First-principles data

OsCl4F2 (P-1), 189Os nuclear gamma resonance (NGR) spectrum by r²SCAN+rVV10 → isomer shift δ at the Os site referred to the iridium-189 source -0.42 mm/s
AgAsSeO6 (P312), electrons by HSE06+SOC → highest power factor normalised by the relaxation time at 300 K 2.6 ×10¹⁰ W/(m K² s), highest power factor normalised by the relaxation time at 600 K 7.2 ×10¹⁰ W/(m K² s), highest power factor normalised by the relaxation time at 900 K 13 ×10¹⁰ W/(m K² s)
rubidium cobalt trifluoride (Pm-3m) by revPBE (remark: without LO-TO splitting) → highest Γ-point phonon frequency 289 cm-1; vs experiment: highest zone-centre phonon 372.6 cm⁻¹ (infrared reflectivity fit)
C7H14ClN10O6Sm (P-1) by r²SCAN+rVV10 → shear modulus G 11.9 GPa, Young's modulus E 31.0 GPa, negative ratio of transverse to axial strain 0.31, calculated density 2.34 g/cm³, hydrostatic bulk modulus 24.2 GPa, Ranganathan–Ostoja-Starzewski anisotropy index 3.9
BiZnCu (F-43m) by DFT-LDA → lowest optical phonon frequency at Γ (imaginary shown as negative) 96.68 cm-1
Fe2Ni (Immm) by r²SCAN → 3d orbital population per Fe atom (occupied states) 6.7, iron 3d band centre (filled states only, Fermi level at zero) -3.06 eV, 3d orbital population per Ni atom (occupied states) 8.8, nickel 3d band centre (filled states only, Fermi level at zero) -2.65 eV
AlTlHg2Cl4 (Cm) by GGA-PBEsol → Debye temperature (elastic) 83.17 K
BaAg2OsCl8 (P-1) by r²SCAN+rVV10 shifted to the HSE06 gap → calculated blueshift of the absorption onset from the bandgap 0.05 eV, absorption threshold for vertical transitions at α = 10 μm⁻¹ 1.60 eV, direct-transition absorption coefficient α(589 nm) 21 per μm, ideal solar conversion efficiency of a 0.5 micron thick PV cell without phonon-assisted absorption 26.3 %